First-principles data

Compound	Symmetry	Case	Functional	Result	measured
Cs2U2O7	C2/m	gap: HSE06, wavelength: 589, thickness: 500	an independent-particle absorption spectrum (PBEsol, shifted to HSE06's gap)	theoretical height of the onset of absorption above the band gap 0.43 eV; spread of the onset of absorption between polarisations 0.77 eV; absorption coefficient at 589 nm 0.00 per μm; limiting solar efficiency of a film 500 nm thick 0.2 %; refractive index at 589 nm 2.00; birefringence at 589 nm 0.114	-
tavorite-type Fe(SO4)F	C2/c	transition: Néel	r2SCAN+U fit to orders	Curie-Weiss temperature by the fit to orders -258 K; magnon bandwidth by the fit to orders 25 meV; magnon speed by the fit to orders 12.3 km/s	Curie-Weiss temperature = -194 K (fitted from 200 to 300 K, from the magnetic susceptibility, on a powder)
CaC2	I4/mmm	-	DFT (PBE)	theoretical band gap 1.27 eV	-
2H-SnS2	P-3m1	biaxial ε_∥ = +2%, (0001) plane	optB86b-vdW	mean electron mass 0.40 m_e	-
Mg2Cr5S7	Cm	-	DFT (r2SCAN)	net moment 0.00 μB/atom	-
Li2MgGe	Fm-3m	-	DFT (PBE)	theoretical band gap 0.00 eV	-
Li3MgNpO6	C2	-	DFT (r2SCAN)	net moment 0.00 μB/atom	-
Cs2AgMoF6	Fm-3m	-	r2SCAN+U	density 5.28 g/cm³	-